According to r²SCAN + spin-orbit coupling, tetragonal LaCoP (space group No. 109) has a local orbital moment on Co for spin quantisation along the c axis of 0.081 μB and a Co orbital magnetic moment (spin quantization axis along a) of 0.080 μB.

At the r2SCAN meta-GGA level, hexagonal EuMg5 (space group No. 191) shows a V/N of 27.0 Å^3/atom. As measured, EuMg5 (P63/mmc) has a volume of 28.07 Å³/atom (diffraction).

At the r2SCAN meta-GGA level, tetragonal Y2Ru5SnSi2 (space group No. 127) shows a stiffness coefficient c11 of 287 GPa, a stiffness coefficient c12 of 138 GPa, a stiffness coefficient c13 of 109 GPa, a stiffness coefficient c33 of 325 GPa, a stiffness coefficient c44 of 88.5 GPa and a stiffness coefficient c66 of 108 GPa.

According to DFT (PBEsol), MgNi5Te6 (space group P-31m) has a density of 7.952 g cm⁻³, a mean nearest-neighbour distance of 2.637 Å, a lattice parameter a of 7.002 Å, a unit-cell edge length c of 5.329 Å, an average nearest-neighbor distance around Mg (CN = 6) of 2.750 Å and an average nearest-neighbor distance around Ni (CN = 6) of 2.661 Å.

According to r²SCAN+rVV10 with HSE06 band edges, Cr substituting for Ti in tetragonal Ba3TiS5 (space group No. 140) has an E(0/+1) - E_VBM of 0.20 eV, an E_CBM - E(0/+1) of 2.00 eV, an E(-1/0) - E_VBM of 1.35 eV, an E_CBM - E(-1/0) of 0.85 eV, an E(-2/-1) - E_VBM of 2.16 eV and an E_CBM - E(-2/-1) of 0.05 eV.

At the r2SCAN meta-GGA level, cubic CdO2 (space group No. 205) (-3.6% biaxial strain in the (110) plane, other dimensions held) shows a lowest ω_opt(Γ) (< 0 if imaginary) of 66.27 cm-1, a mean high-frequency relative permittivity of 3.856 and a zero-frequency electronic refractive index (directional average) of 1.964.

According to r2SCAN meta-GGA, MgCuAs (space group P4/nmm) (at 300 K) has a lattice thermal conductivity along the a axis of 1.7 W/mK, a b-axis lattice thermal conductivity of 1.7 W/mK and a lattice thermal conductivity along the c axis of 1.6 W/mK.

At the HSE06 + spin-orbit coupling level, electron transport in alpha-SrGe(PO4)2 shows a thermoelectric power at 300 K and a carrier density of 1e+18 cm⁻³ of -433 uV/K, a thermoelectric power at 300 K and a carrier density of 1e+19 cm⁻³ of -241 uV/K, a thermoelectric power at 300 K and a carrier density of 1e+20 cm⁻³ of -86 uV/K and a thermoelectric power at 300 K and a carrier density of 1e+21 cm⁻³ of -46 uV/K.

At the r²SCAN+U level, triclinic Na3V(SO4)3 (space group No. 2) shows a K0 of 44 GPa.

At the r2SCAN meta-GGA level, monoclinic Cu2NiS3 (space group No. 9) shows a Cu 3d PDOS per atom integrated over occupied states of 9.5, a DOS-weighted average of E − EF over occupied Cu 3d states of -2.64 eV, a Ni 3d PDOS per atom integrated over occupied states of 8.5, a DOS-weighted average of E − EF over occupied Ni 3d states of -2.61 eV, a S 3p PDOS per atom integrated over occupied states of 4.8 and a DOS-weighted average of E − EF over occupied S 3p states of -3.85 eV.

According to HSE06+D3(BJ), triclinic C6H10Cl4N4Sn (space group No. 2) (remark: doubtful: it includes the strain energy of another functional's geometry) has a formation energy from the elements of -0.27 eV atom⁻¹.

At the r²SCAN+rVV10 level, monoclinic TiSbTe4 (space group No. 12) shows a K0 of 32 GPa.

According to r2SCAN meta-GGA, orthorhombic Sc2TiPt3 (space group No. 71) has a (ρλ)_max (worst transport axis) of 59.4 ×10⁻¹⁶ Ω m².

At the DFT-LDA level, tetragonal MgLaRhGe2 (space group No. 119) shows a calculated VBM–CBM gap of 0.00 eV.

According to r²SCAN+rVV10, hafnium disulfide (0001) on disilicon dinitride oxide (110) has a work of interfacial separation of 0.298 J/m2, a shortest interfacial contact distance of 2.50 Å and a dipole-induced potential shift at the interface of -0.947 eV.

According to PET-MAD-S 1.6 (machine-learned potential), gamma-TiAl (space group P4/mmm) (-2% uniaxial strain along [001]) has a lowest ω_opt(Γ) (< 0 if imaginary) of 293.9 cm-1.

According to r²SCAN with HSE06 band edges, Cl substituting for O in monoclinic Ga4SiO8 (space group No. 12) (site 4i at 0.35 0 0.54) has an E(0/+1) - E_VBM of 3.65 eV, an E_CBM - E(0/+1) of 0.95 eV and an E(-1/0) - E_VBM of 4.09 eV.

According to HSE06 hybrid DFT, trigonal Gd2HgO4 (space group No. 164) has a highest magnetic moment on any atom of 6.86 μB, a saturation magnetisation μ_0M_s of 0.00 T and an energy change from FM to the most stable non-FM ordering of -2 meV per magnetic atom.

According to HSE06 + spin-orbit coupling, valence-band holes in orthorhombic La2BiCuS5 (space group No. 62) has a thermoelectric power at 600 K and a carrier density of 1e+18 cm⁻³ of 620 uV/K, a thermoelectric power at 600 K and a carrier density of 1e+19 cm⁻³ of 424 uV/K, a thermoelectric power at 600 K and a carrier density of 1e+20 cm⁻³ of 246 uV/K and a thermoelectric power at 600 K and a carrier density of 1e+21 cm⁻³ of 110 uV/K.

At the HSE06 hybrid DFT level, tetragonal Fe2CoPd2Ni (space group No. 99) shows a mean density of states in a window of roughly ±0.2 eV centred on EF of 0.456 states/eV per atom, a spin polarization ratio near the Fermi energy of -54.62 % and a largest local spin magnetic moment μ_spin of 3.510 μB.

According to OFR2, S substituting for P in monoclinic WPO5 (space group No. 15) (1 in 4) has a mean density of states in a window of roughly ±0.4 eV centred on EF of 0.421 states/eV per atom.

According to r2SCAN meta-GGA, BaNiScS3 (space group P-1) has a mh* at 5° from [11−1] of 0.89 m0, a mh* (16° from a*) of 2.4 m0 and a mh* at 2° from [011] of 24 m0.

At the r2SCAN meta-GGA level, tetragonal LaNiRhB2C (space group No. 119) shows a mean interband ε″ (800–2500 nm) of 21.

At the r2SCAN meta-GGA level, hexagonal LuPt2B (space group No. 180) shows a shortest Pt–B distance of 2.06 Å and a shortest Lu–B distance of 2.94 Å.

According to DFT (PBEsol), trigonal BaLuP2O8 (space group No. 164) (-2% biaxial strain in the (0001) plane) has a V/N of 15.2 Å^3/atom.

At the HSE06 hybrid DFT level, MgAl2SiN4 (space group Pmn21) shows a formation energy from the elements of -1.38 eV atom⁻¹.

According to r²SCAN+U, monoclinic LaCoAsO6 (space group No. 5) has a V/N of 12.0 Å^3/atom.

At the r2SCAN meta-GGA level, triclinic Ta4Nb2Mo (space group No. 2) shows a bare Drude plasma energy of 6.55 eV, a minimum Drude plasma frequency over polarization directions of 6.34 eV, a position of the lowest plasmon resonance of 22.15 eV, a quasi-static Q_LSPR (−ε1/ε2) at 633 nm of 0.13, a solar absorptivity of the opaque material of 32 % and a light transmittance τv of a 10 nm layer of 25 %.

According to r2SCAN meta-GGA, tetragonal Sc3CuGa2 (space group No. 123) has a calculated VBM–CBM gap of 0.00 eV.

According to r²SCAN+rVV10, lanthanum dihydride (111) on hexagonal boron nitride (0001) has a shortest interfacial contact distance of 2.81 Å and a dipole-induced potential shift at the interface of 0.45 eV.

At the DFT (PBEsol) level, CSi7 (space group R-3m) shows a mean density of states in a window of roughly ±0.4 eV centred on EF of 0.114 states/eV per atom.

According to r2SCAN meta-GGA, TaPd8 (space group I4/mmm) has a Vzz at the Ta nucleus of -1.68 ×10²¹ V/m², an electric field gradient asymmetry η at the tantalum nucleus of 0.00, a magnitude of the Ta quadrupole coupling constant of 129 MHz and a max. NQR freq. (Ta) of 27.5 MHz.